Simulation summary

zirconium ruthenium boride ZrRuB2 (Pnma) by r²SCAN → cell volume per atom 11.4 Å^3/atom
Tl3TaSe4 (I-43m) by r²SCAN+rVV10 → cell volume per atom 30.5 Å^3/atom
KFeP (P4/nmm), at 1.5 GPa by HSE → cell volume per atom 23.0 Å^3/atom
Ba2MgH6 (P-3m1) by SCAN → cell volume per atom 14.0 Å^3/atom
C5H4F2OS2 (C2/c), (100)-plane biaxial strain: +0.5% by r²SCAN+rVV10 → cell volume per atom 12.6 Å^3/atom
Cs1 H1 O1 (Cmc21) by GGA-PBEsol → cell volume per atom 17.5 Å^3/atom
monoclinic tungsten diphosphide, (100)-plane biaxial strain: -1.5% by r²SCAN → cell volume per atom 14.4 Å^3/atom [expt.: unstrained WP2 (C2/m): volume 14.60 Å³/atom (diffraction)]
Hg4MgSe2Te3 (R3m) by GAM → cell volume per atom 35.7 Å^3/atom
SrZnIn3 (I4mm) by r²SCAN → cell volume per atom 25.9 Å^3/atom
Gd3BiO3 (C2/m) by r²SCAN → cell volume per atom 19.6 Å^3/atom
indium monosulfide (InS) (Pm-3m) by GGA-PBEsol → cell volume per atom 19.8 Å^3/atom [expt.: InS (Pnnm): volume 23.29 Å³/atom (diffraction)]
Bi2OSe2 (P4/nmm) by rev-vdW-DF2 → cell volume per atom 24.3 Å^3/atom
Ag2HgBr2I2 (P1), -0.75% biaxial strain in the (010) plane by GGA-PBEsol → cell volume per atom 33.1 Å^3/atom
half-Heusler ZrRhSb, (110)-plane biaxial strain: +1.5% by PET-MAD-S 1.6 (machine-learned potential) → cell volume per atom 21.1 Å^3/atom
intermetallic Cu8InSn2 (C2/m) by GGA-PBEsol → cell volume per atom 14.2 Å^3/atom
Li2 O12 P3 V2 (P21/c) by r²SCAN+U → cell volume per atom 11.6 Å^3/atom
TaCoNi (Imma) by mBEEF → cell volume per atom 12.2 Å^3/atom
Y8GeSi7 (C2) by r²SCAN → cell volume per atom 21.9 Å^3/atom
ordered Hf0.5Ti0.5Te2 (I-4m2) by GGA-PBEsol → cell volume per atom 27.9 Å^3/atom
strontium iron tantalum oxide Sr2FeTaO6 (Fm-3m) by r²SCAN (remark: not the ground state) → cell volume per atom 12.6 Å^3/atom [expt.: Sr2FeTaO6 (P21/c): volume 12.57 Å³/atom (diffraction)]
ordered GaAs0.8Sb0.2 (R3m), at p = 1.5 GPa by HSE → cell volume per atom 23.6 Å^3/atom
scandium tin selenide Sc4SnSe3 (I4/mmm) by r²SCAN → cell volume per atom 21.8 Å^3/atom
cadmium beryllium sulfide CdBeS2 (I-42d) by r²SCAN → cell volume per atom 19.0 Å^3/atom
lanthanum silver aluminum germanide La2AgAl3Ge4 (P-4m2) by r²SCAN → cell volume per atom 21.2 Å^3/atom